Computed values

Calculations on ordered Sr0.5Ca0.5Te (P4/mmm) with DFT-LDA yield a mean linear thermal expansion coefficient at 300 K of 14.67 10⁻⁶/K, a mean Grüneisen parameter at 300 K of 1.478, a heat capacity at constant pressure at 300 K of 49.50 J/(mol K) and an entropy at 298.15 K of 85.16 J/(mol K).

With DFT (PBEsol), we obtain for YRu3B2 (P6/mmm) a mean linear thermal expansion coefficient at 300 K of 7.610 10⁻⁶/K, a mean Grüneisen parameter at 300 K of 2.008, a heat capacity at constant pressure at 300 K of 129.72 J/(mol K) and an entropy at 298.15 K of 156.18 J/(mol K).

With PET-OMAD-S (machine-learned potential), we obtain for B1 AlN a mean linear thermal expansion coefficient at 300 K of 7.733 10⁻⁶/K, a mean Grüneisen parameter at 300 K of 1.826, a heat capacity at constant pressure at 300 K of 32.74 J/(mol K) and an entropy at 298.15 K of 20.84 J/(mol K). As measured, AlN (P63mc) has a linear thermal expansion coefficient of 4.4 10⁻⁶/K (ceramic, >99.8% purity) and a standard entropy of 20.17 J/(mol K) (298.15 K). As measured, AlN (wurtzite, P63mc) has a heat capacity of 30.1 J/(mol K) (298 K).

With PET-OMAD-S (machine-learned potential), we obtain for rock-salt SrTe (Fm-3m) a mean linear thermal expansion coefficient at 300 K of 14.29 10⁻⁶/K, a mean Grüneisen parameter at 300 K of 1.254, a heat capacity at constant pressure at 300 K of 49.74 J/(mol K) and an entropy at 298.15 K of 92.24 J/(mol K).

Calculations on zinc-blende GaSb (F-43m) with PET-OMAD-S (machine-learned potential) yield a mean linear thermal expansion coefficient at 300 K of 6.708 10⁻⁶/K, a mean Grüneisen parameter at 300 K of 0.694, a heat capacity at constant pressure at 300 K of 47.88 J/(mol K) and an entropy at 298.15 K of 78.60 J/(mol K). Experiment gives it a linear thermal expansion coefficient of 6.7 10⁻⁶/K (300 K), a Grüneisen parameter of 0.75 (high-temperature value, thermal expansion), a heat capacity of 48.5 J/(mol K) (298.15 K) and a standard entropy of 76.1 J/(mol K) (298 K).

Calculations on antifluorite Mg2Ge (Fm-3m) with DFT (PBEsol) yield a mean linear thermal expansion coefficient at 300 K of 15.36 10⁻⁶/K, a mean Grüneisen parameter at 300 K of 1.375, a heat capacity at constant pressure at 300 K of 70.65 J/(mol K) and an entropy at 298.15 K of 88.83 J/(mol K). Experimentally, it has a linear thermal expansion coefficient of 15 10⁻⁶/K (300 K, quoted from Chung et al.), a Grüneisen parameter of 1.46 (polycrystal, 295 K, macroscopic value from thermal expansion and calorimetry), a heat capacity of 16.62 cal/(mol K) (298 K) and a standard entropy of 86.7 J/(mol K) (298 K).

With DFT (PBEsol), we obtain for ordered CuAl0.5Ga0.5Se2 (I-4) a mean linear thermal expansion coefficient at 300 K of 7.179 10⁻⁶/K, a mean Grüneisen parameter at 300 K of 0.852, a heat capacity at constant pressure at 300 K of 93.60 J/(mol K) and an entropy at 298.15 K of 139.52 J/(mol K).

With DFT (PBEsol), we obtain for cubic NbC a mean linear thermal expansion coefficient at 300 K of 5.637 10⁻⁶/K, a mean Grüneisen parameter at 300 K of 1.940, a heat capacity at constant pressure at 300 K of 37.54 J/(mol K) and an entropy at 298.15 K of 35.18 J/(mol K). As measured, it has a linear thermal expansion coefficient of 6.65 10⁻⁶/K (293 to 1373 K), a heat capacity of 36.8 J/(mol K) (B1) and a standard entropy of 35.1 J/(mol K) (298 K).

Calculations on B2 TiOs (Pm-3m) with PET-OMAD-S (machine-learned potential) yield a mean linear thermal expansion coefficient at 300 K of 6.963 10⁻⁶/K, a mean Grüneisen parameter at 300 K of 1.842, a heat capacity at constant pressure at 300 K of 46.34 J/(mol K) and an entropy at 298.15 K of 57.56 J/(mol K).

With DFT (PBEsol), we obtain for bcc Nb (at 4 GPa) a mean linear thermal expansion coefficient at 300 K of 6.693 10⁻⁶/K, a mean Grüneisen parameter at 300 K of 1.643, a heat capacity at constant pressure at 300 K of 24.95 J/(mol K) and an entropy at 298.15 K of 34.69 J/(mol K). As measured, Nb (Im-3m) at ambient pressure has a linear thermal expansion coefficient of 7.3 10⁻⁶/K (273 to 373 K) and a Grüneisen parameter of 1.68 (at normal volume (V/V0 = 1)). As measured, Nb (bcc, Im-3m) at ambient pressure has a heat capacity of 25.1 J/(mol K) and a standard entropy of 36.46 J/(mol K) (298 K).

Calculations on ordered CaSe0.5S0.5 (P4/mmm) with DFT (PBEsol) yield a mean linear thermal expansion coefficient at 300 K of 14.46 10⁻⁶/K, a mean Grüneisen parameter at 300 K of 1.503, a heat capacity at constant pressure at 300 K of 47.80 J/(mol K) and an entropy at 298.15 K of 63.16 J/(mol K).

With PET-OMAD-S (machine-learned potential), we obtain for magnesium silver palladium antimonide (Mg2AgPdSb2) (P-4m2) a mean linear thermal expansion coefficient at 300 K of 15.99 10⁻⁶/K, a mean Grüneisen parameter at 300 K of 1.782, a heat capacity at constant pressure at 300 K of 146.82 J/(mol K) and an entropy at 298.15 K of 223.98 J/(mol K).

Calculations on hcp Mg (P63/mmc) with DFT (PBEsol) yield a mean linear thermal expansion coefficient at 300 K of 23.04 10⁻⁶/K, a mean Grüneisen parameter at 300 K of 1.496, a heat capacity at constant pressure at 300 K of 24.50 J/(mol K) and an entropy at 298.15 K of 31.55 J/(mol K). In the lab, it shows a linear thermal expansion coefficient of 26 10⁻⁶/K (hexagonal), a Grüneisen parameter of 1.5, a heat capacity of 24.89 J/(mol K) (near room temperature) and a standard entropy of 7.77 cal/(mol K) (298 K, heat capacity integration).

With DFT (PBEsol), we obtain for antifluorite K2S a mean linear thermal expansion coefficient at 300 K of 26.74 10⁻⁶/K, a mean Grüneisen parameter at 300 K of 1.331, a heat capacity at constant pressure at 300 K of 74.67 J/(mol K) and an entropy at 298.15 K of 118.26 J/(mol K). When it is measured, the heat capacity is 74.68 J/(mol K) (298.15 K).

Calculations on B2 MgTl (Pm-3m) with DFT (PBEsol) yield a mean linear thermal expansion coefficient at 300 K of 28.61 10⁻⁶/K, a mean Grüneisen parameter at 300 K of 1.961, a heat capacity at constant pressure at 300 K of 51.72 J/(mol K) and an entropy at 298.15 K of 97.48 J/(mol K).

With PET-OMAD-S (machine-learned potential), we obtain for ordered Hf0.25Ti0.75B2 (P6/mmm) a mean linear thermal expansion coefficient at 300 K of 5.939 10⁻⁶/K, a mean Grüneisen parameter at 300 K of 1.361, a heat capacity at constant pressure at 300 K of 46.35 J/(mol K) and an entropy at 298.15 K of 32.61 J/(mol K).

Calculations on ordered KMgSb0.25P0.75 (I4mm) with PET-OMAD-S (machine-learned potential) yield a mean linear thermal expansion coefficient at 300 K of 23.27 10⁻⁶/K, a mean Grüneisen parameter at 300 K of 1.260, a heat capacity at constant pressure at 300 K of 71.94 J/(mol K) and an entropy at 298.15 K of 101.61 J/(mol K).

With PET-OMAD-S (machine-learned potential), we obtain for zinc-blende BP (at 10 GPa) a mean linear thermal expansion coefficient at 300 K of 2.239 10⁻⁶/K, a mean Grüneisen parameter at 300 K of 0.608, a heat capacity at constant pressure at 300 K of 28.80 J/(mol K) and an entropy at 298.15 K of 20.52 J/(mol K). Experimentally, BP (cubic, F-43m) at ambient pressure has a heat capacity of 29.6 J/(mol K). Experimentally, BP (zincblende, F-43m) at ambient pressure has a linear thermal expansion coefficient of 3.65 10⁻⁶/K and a standard entropy of 26.8 J/(mol K) (298.15 K).

Calculations on sphalerite ZnTe with PET-OMAD-S (machine-learned potential) yield a mean linear thermal expansion coefficient at 300 K of 8.485 10⁻⁶/K, a mean Grüneisen parameter at 300 K of 0.877, a heat capacity at constant pressure at 300 K of 48.36 J/(mol K) and an entropy at 298.15 K of 81.60 J/(mol K). In experiments on it, the linear thermal expansion coefficient is 8.19 10⁻⁶/K (sphalerite, 300 K), the Grüneisen parameter is 0.07 (zincblende, low-temperature limit, from thermal expansion), the heat capacity is 51 J/(mol K) (sphalerite, 298 K) and the standard entropy is 77.8 J/(mol K) (zincblende, 298 K).

Calculations on B2 LaHg with DFT (PBEsol) yield a mean linear thermal expansion coefficient at 300 K of 12.62 10⁻⁶/K, a mean Grüneisen parameter at 300 K of 1.478, a heat capacity at constant pressure at 300 K of 51.96 J/(mol K) and an entropy at 298.15 K of 114.68 J/(mol K).

Calculations on hafnium scandium boride (HfSc3B8) (P6/mmm) with DFT (PBEsol) yield a mean linear thermal expansion coefficient at 300 K of 5.327 10⁻⁶/K, a mean Grüneisen parameter at 300 K of 1.268, a heat capacity at constant pressure at 300 K of 193.9 J/(mol K) and an entropy at 298.15 K of 139.9 J/(mol K).

With DFT (PBEsol), we obtain for Mo (Im-3m) a mean linear thermal expansion coefficient at 300 K of 4.877 10⁻⁶/K, a mean Grüneisen parameter at 300 K of 1.609, a heat capacity at constant pressure at 300 K of 23.77 J/(mol K) and an entropy at 298.15 K of 28.64 J/(mol K). Measurements on it find a linear thermal expansion coefficient of 4.9 10⁻⁶/K (bcc), a Grüneisen parameter of 1.55 (298 K, ultrasonic bulk modulus with handbook expansion and heat capacity), a heat capacity of 24 J/(mol K) and a standard entropy of 28.58 J/(mol K) (bcc, 298 K).

With PET-OMAD-S (machine-learned potential), we obtain for ordered InSb0.75As0.25 (P-43m) a mean linear thermal expansion coefficient at 300 K of 6.949 10⁻⁶/K, a mean Grüneisen parameter at 300 K of 0.753, a heat capacity at constant pressure at 300 K of 48.42 J/(mol K) and an entropy at 298.15 K of 86.04 J/(mol K).

Calculations on γ-MgAgSb with PET-OMAD-S (machine-learned potential) yield a mean linear thermal expansion coefficient at 300 K of 19.83 10⁻⁶/K, a mean Grüneisen parameter at 300 K of 2.079, a heat capacity at constant pressure at 300 K of 74.79 J/(mol K) and an entropy at 298.15 K of 121.65 J/(mol K). Experimentally, it has a linear thermal expansion coefficient of 21 10⁻⁶/K (300 to 693 K, high-temperature powder X-ray diffraction).

With DFT (PBEsol), we obtain for Ag3Pt intermetallic (Pm-3m) a mean linear thermal expansion coefficient at 300 K of 13.29 10⁻⁶/K, a mean Grüneisen parameter at 300 K of 2.425, a heat capacity at constant pressure at 300 K of 100.40 J/(mol K) and an entropy at 298.15 K of 160.76 J/(mol K).

With PET-OMAD-S (machine-learned potential), we obtain for titanium aluminum boride (Ti2AlB6) (R-3m) a mean linear thermal expansion coefficient at 300 K of 6.758 10⁻⁶/K, a mean Grüneisen parameter at 300 K of 1.524, a heat capacity at constant pressure at 300 K of 137.25 J/(mol K) and an entropy at 298.15 K of 93.42 J/(mol K).

With PET-OMAD-S (machine-learned potential), we obtain for barium magnesium arsenide (BaMg2As2) (C2/m) a mean linear thermal expansion coefficient at 300 K of 14.12 10⁻⁶/K, a mean Grüneisen parameter at 300 K of 1.335, a heat capacity at constant pressure at 300 K of 119.85 J/(mol K) and an entropy at 298.15 K of 175.70 J/(mol K).

With DFT (PBEsol), we obtain for galena (PbS) a mean linear thermal expansion coefficient at 300 K of 20.62 10⁻⁶/K, a mean Grüneisen parameter at 300 K of 2.349, a heat capacity at constant pressure at 300 K of 50.46 J/(mol K) and an entropy at 298.15 K of 89.88 J/(mol K). When PbS (Fm-3m) is measured, the linear thermal expansion coefficient is 20 10⁻⁶/K (298 K), the Grüneisen parameter is 1.94 (derived from expansion, compressibility and heat capacity), the heat capacity is 11.83 cal/(mol K) (298 K) and the standard entropy is 91.2 J/(mol K) (298.15 K, evaluated compilation).

Calculations on rock-salt MgS (Fm-3m) with DFT (PBEsol) yield a mean linear thermal expansion coefficient at 300 K of 14.92 10⁻⁶/K, a mean Grüneisen parameter at 300 K of 1.631, a heat capacity at constant pressure at 300 K of 46.00 J/(mol K) and an entropy at 298.15 K of 50.62 J/(mol K). In experiments on it, the linear thermal expansion coefficient is 14.6 10⁻⁶/K (cubic), the heat capacity is 45.6 J/(mol K) (298 K) and the standard entropy is 50.33 J/(mol K) (298.15 K).

Calculations on rock-salt ScSb (Fm-3m) (at 4.5 GPa) with DFT (PBEsol) yield a mean linear thermal expansion coefficient at 300 K of 8.613 10⁻⁶/K, a mean Grüneisen parameter at 300 K of 1.367, a heat capacity at constant pressure at 300 K of 47.68 J/(mol K) and an entropy at 298.15 K of 67.50 J/(mol K).

Calculations on CsCl-type RhAl with DFT (PBE) yield a mean linear thermal expansion coefficient at 300 K of 9.477 10⁻⁶/K, a mean Grüneisen parameter at 300 K of 2.005, a heat capacity at constant pressure at 300 K of 46.00 J/(mol K) and an entropy at 298.15 K of 52.30 J/(mol K).

Calculations on CaCN2 (C2/m) with DFT (PBEsol) yield a mean linear thermal expansion coefficient at 300 K of 9.290 10⁻⁶/K, a mean Grüneisen parameter at 300 K of 0.975, a heat capacity at constant pressure at 300 K of 68.88 J/(mol K) and an entropy at 298.15 K of 70.84 J/(mol K). When CaCN2 (F5_1, R-3m) is measured, the standard entropy is 81.6 J/(mol K) (298 K). When CaCN2 (R-3m) is measured, the heat capacity is 83.24 J/(mol K) (298.15 K).